{"formula": "NO3I", "sg": "P-1, No. 2", "xc": "r²SCAN+D4", "ρ [g/cm^3]": 3.38}
{"formula": "MnBO4", "sg": "I-4, No. 82", "xc": "DFT-PBE", "cell volume per atom [Å^3/atom]": 12.6}
{"formula": "gamma-copper(I) iodide", "xc": "r²SCAN+D4", "electron density-of-states effective mass [mₑ]": 0.19, "minimum CB to CB+1 separation ΔE_min around the CBM [eV]": 3.34, "smallest principal value of the conduction-band effective mass tensor [mₑ]": 0.19, "largest principal value of the conduction-band effective mass tensor [mₑ]": 0.19, "energy separation to the next conduction band at the CBM [eV]": 3.51, "hole DOS mass [mₑ]": 2.20, "observed": "electron mass 0.3 m_e (quoted handbook value)"}
{"formula": "CV2", "sg": "P-3m1", "xc": "DFT-PBEsol", "basal-plane resistivity due to electron-phonon scattering at 300 K [uOhm cm]": 29.39, "c-axis resistivity due to electron-phonon scattering at 300 K [uOhm cm]": 25.77, "electron-phonon mass enhancement parameter λ": 0.159, "electronic mean free path at T = 300 K [nm]": 9.380}
{"formula": "B1 rubidium hydride", "xc": "DFT-PBE", "G_Hill [GPa]": 8.54, "E_VRH [GPa]": 20.49, "c11 [GPa]": 24.09, "c12 [GPa]": 5.02, "c44 [GPa]": 7.94, "highest zone-center phonon frequency of the computed cell [cm⁻¹]": 563.1}
{"formula": "CsLiCd3O4", "sg": "Cm, No. 8", "case": "gap: HSE06, wavelength: 450, thickness: 500", "xc": "r²SCAN with independent particles and HSE06's gap", "spread in the absorption edge across light polarizations [eV]": 0.31, "optical absorption coefficient α at 450 nm [per μm]": 8.10, "maximum theoretical power conversion efficiency (PCE) of a solar absorber layer 500 nm thick [%]": 23.6, "ion-clamped dielectric constant within the independent-particle approximation (IPA)": 4.26}
{"formula": "α-bismuth oxide", "sg": "P2_1/c, No. 14", "xc": "r²SCAN+rVV10", "cell volume per atom [Å^3/atom]": 16.3, "observed": "volume 16.51 Å³/atom (diffraction)"}
{"formula": "CsBaAs", "sg": "F-43m", "case": "(111) surface", "xc": "r²SCAN+rVV10", "remark": "may be polar", "γ_surf [J/m²]": 0.30}
{"formula": "Hf2TaC3", "sg": "P-3m1, No. 164", "xc": "DFT-PBEsol", "electron-phonon resistivity at 300 K [uOhm cm]": 17.7}
{"formula": "GaAl2N3", "sg": "I4/mmm, No. 139", "case": "uniaxial [100] strain of +3%, laterally clamped", "xc": "HSE06@PBE", "computed minimum direct energy gap [eV]": 4.162, "observed": "GaAl2N3 (alloy, P63mc): band gap 4.87 eV (film, optical transmittance and reflectance)"}
{"formula": "Li2TaNbO6", "sg": "R-3", "xc": "PBE0", "computed minimum direct energy gap [eV]": 5.211}
{"formula": "K2AgCl3", "sg": "P6_3/mmc, No. 194", "xc": "r²SCAN+rVV10", "formation energy [eV atom⁻¹]": -1.66}
{"formula": "cadmium telluride", "case": "at 1 GPa", "xc": "PBE0", "computed minimum direct energy gap [eV]": 2.174, "observed": "CdTe (cubic, F-43m) at ambient pressure: band gap 1.45 eV"}
{"formula": "Hf2CuAl", "sg": "P4/mmm, No. 123", "xc": "DFT-PBEsol", "B0 [GPa]": 126}
{"formula": "Cs2CuSb", "sg": "Cmcm, No. 63", "xc": "HSEsol", "computed min. direct gap [eV]": 1.52, "bandgap calculated with spin–orbit coupling (SOC) [eV]": 1.42, "ρ [g/cm^3]": 4.71, "ΔE vs. competing phases [meV/atom]": 11}
{"formula": "MoO3·H2O", "sg": "P21/c", "xc": "r²SCAN, of the electrons alone, at long wavelengths", "optical birefringence": 0.475, "refractive index n": 2.105}